Computed values

Calculations on ScBi2Tl3Se6 (C2/m, monoclinic) with r2SCAN+rVV10 yield a distance between the nearest scandium and selenium atoms of 2.75 Å, a distance between the nearest bismuth and selenium atoms of 2.93 Å and a distance between the nearest thallium and selenium atoms of 3.22 Å.
With PBEsol+DMFT at 600 K, we obtain for Sr3Nb5O15 (P4/mbm) a percentage of magnetic-ion-derived states at the poorer edge of the DMFT gap Eg, reported as 0 if Eg is zero or set by a wide band of 0.00 %.
With r²SCAN, we obtain for Au2Pd6Ti (Fmmm, orthorhombic) a distance between the nearest palladium and gold atoms of 2.72 Å and a distance between the nearest titanium and palladium atoms of 2.72 Å.
As measured, unstrained Cd0.5Zn0.5Se (alloy, F-43m) has a band gap of 2.1 eV (experimental value quoted from Adachi's 2009 compilation). With mTASK, we obtain for ordered Cd0.5Zn0.5Se (R3m, rhombohedral) (biaxially strained by -1% in the (0001) plane) a computed lowest direct band-gap energy E_dir of 2.300 eV.
Calculations on CaBr4 (P-1) with r²SCAN yield a mass per unit volume of 3.74 g/cm³ and a cohesive energy Ec of 2.84 eV per atom.
With r2SCAN+rVV10 with HSE06 band edges, we obtain for P42/mnm RuIn3(101) on F-43m GaAs(110) a VBO (film − the substrate) of 0.104 eV and a CBO (film − the substrate) of -0.643 eV.
Calculations on TiCdCu2STe3 (Cm, monoclinic) with HSE yield a computed energy gap of 0.95 eV.
Calculations on a Li dopant on a Mg site in MgBaO2 (Cmcm, orthorhombic) (growth conditions most conducive to defect formation) with r2SCAN with HSE06 band edges (remark: further charges may be stable) yield a defect formation energy at the valence band maximum (q = 0) of 0.77 eV and a defect formation energy at the valence band maximum (q = -1) of 1.86 eV.
With r2SCAN+rVV10 shifted to the HSE06 gap, we obtain for C17H14O4 (P-1, triclinic) a computed excess of the optical onset over the energy gap of 0.06 eV, a direct-transition absorption onset at α = 10 × 10⁴ cm⁻¹ of 2.78 eV, a direct optical absorption coefficient α at λ = 589 nm of 0.00 per μm and a theoretical maximum power conversion efficiency of a 0.5 μm thick solar cell from direct absorption of 9.1 %.
Calculations on Sn8Cd7MoSb8As8 (P1, triclinic) with r2SCANh yield a total magnetic moment per atom of 0.00 μB per atom.
With EAM (force field), we obtain for Ti4Cu2Co (R-3m, rhombohedral) (remark: doubtful: it relaxed to a cell whose proportions differ from the given one's by over 8%) a minimum optical phonon frequency ω_min at the Γ point (imaginary modes negative) of 51.78 cm-1.
Calculations on Y2LaAs3 (Immm, orthorhombic) with r2SCAN+rVV10 yield a solar absorptance at zero transmittance of 63 %, a visible light transmittance of a 10 nm film of 43 %, an energy width ΔE of the hyperbolic window of 0.00 eV and a mean imaginary dielectric constant ε₂ due to interband transitions at wavelengths of 800 to 2500 nm of 7.9.
With HSE, we obtain for AlYSr2Te5 (Cmc21, orthorhombic) a computed minimum direct band gap of 1.90 eV, a computed band gap with SOC of 1.50 eV and a computed minimum vertical band gap in the presence of SOC of 1.63 eV.
With r²SCAN, we obtain for ordered Hf0.5Zr2.5In2 (P4/mmm, tetragonal) (remark: metallic, and in good metals electrons carry most of the heat) a bulk-to-shear modulus ratio of 1.92, a longitudinal speed of sound of 4.56 km s⁻¹, a transverse sound velocity of 2.53 km s⁻¹, an average sound velocity of 2.82 km s⁻¹, a Debye characteristic temperature of 298 K and an amorphous limit of the lattice thermal conductivity of 0.68 W m⁻¹ K⁻¹.
With GGA-PBEsol, we obtain for Ag6Cu4ScZr (Pmm2, orthorhombic) (1/1 SL) a heat of formation of -0.07 eV per atom.
With r²SCAN, we obtain for CoRh2Pt (P4/mmm) a cobalt 3d density of states at the Fermi energy per eV per cobalt atom of 0.72, a rhodium 4d density of states at the Fermi energy per eV per rhodium atom of 0.87 and a platinum 5d density of states at the Fermi energy per eV per platinum atom of 0.49.